Simulation summary

| formula | symmetry | case | theory | remark | result | observed |
|---|---|---|---|---|---|---|
| K2HfCd3As4 | C222 | - | HSE06 hybrid DFT | - | calculated lowest direct bandgap 1.88 eV | - |
| WVC2 | R3m | - | MACE-MPA-0 (machine-learned potential) | - | lowest q = 0 optical phonon frequency ν_opt (minus sign if imaginary) 85.97 1/cm | - |
| InGaPAs | R3m | neutral Ga vacancy, 28-atom cell, from the pure elements | WC | doubtful: it includes the strain energy of another functional's geometry | formation energy E_f 3.86 eV | - |
| NbAs (niobium monoarsenide) | P6_3/mmc | - | r2SCAN meta-GGA | - | average volume per atom 17.8 Å³ per atom | NbAs (I41md): volume = 17.39 Å³/atom (diffraction) |
| Sr2Mg2Bi2O | I4/mmm | NSP calculation | r2SCAN+rVV10 | - | formation energy -1.42 eV per atom | - |
| KAuTe | Pmma | - | r2SCAN meta-GGA | - | formation energy -0.77 eV per atom | - |
| HgCdP4N8 | P-4 | - | HSE06 hybrid DFT | - | calculated lowest direct bandgap 4.41 eV | - |
| CuGe4P3 | Amm2 | - | DFT (PBE) | - | formation energy -0.08 eV per atom | - |
| Cr3Si-type trimolybdenum silicide | - | - | DFT (PBE) | - | formation energy -0.32 eV per atom | formation enthalpy = -116.5 kJ/mol (cubic) |
| LiCaBi | Pnma | - | DFT (PBE) | - | density 5.37 g cm⁻³; E_coh 2.84 eV per atom | - |
| BaAl3Sn | I4mm | - | DFT (PBEsol) | - | density 4.53 g cm⁻³; DOS(EF) 0.37 per eV per atom | - |
| NaPo6Te2 | P-3m1 | - | r2SCAN meta-GGA | - | density 7.92 g cm⁻³; E_coh 2.19 eV per atom; DOS(EF) 0.719 per eV per atom | - |
| ScCuP2 | P21/m | - | r2SCAN meta-GGA | - | magnetic moment 0.00 Bohr magnetons per atom | - |
| Si4Ge3C | P-43m | - | PET-OMAD-S (machine-learned potential) | - | average volume per atom 17.9 Å³ per atom | - |
| MgCd2Te3 | P3m1 | - | DFT-LDA | - | calculated band gap 1.05 eV | - |
| CdIn2 | Fm-3m | - | r2SCAN meta-GGA | - | average volume per atom 27.0 Å³ per atom | - |